Simulation summary

PET-OMAD-S (machine-learned potential) predicts that SrInAs (No. 187) (remark: doubtful: the cell is unstable against strain in DFT) has an elastic stiffness coefficient c11 of 54.01 GPa, an elastic stiffness coefficient c12 of 73.24 GPa, an elastic stiffness coefficient c13 of 17.36 GPa, an elastic stiffness coefficient c33 of 48.70 GPa and an elastic stiffness coefficient c44 of 18.79 GPa.

Experiment gives Y (P63/mmc) a C11 of 77.9 GPa (295 K, measured values compiled by Hearmon) and a C13 of 21 GPa (hcp, single crystal, 350 K). vdW-DF3-opt2 predicts that hcp Y (P63/mmc) has an elastic stiffness coefficient c11 of 68.3 GPa and an elastic stiffness coefficient c13 of 24.6 GPa.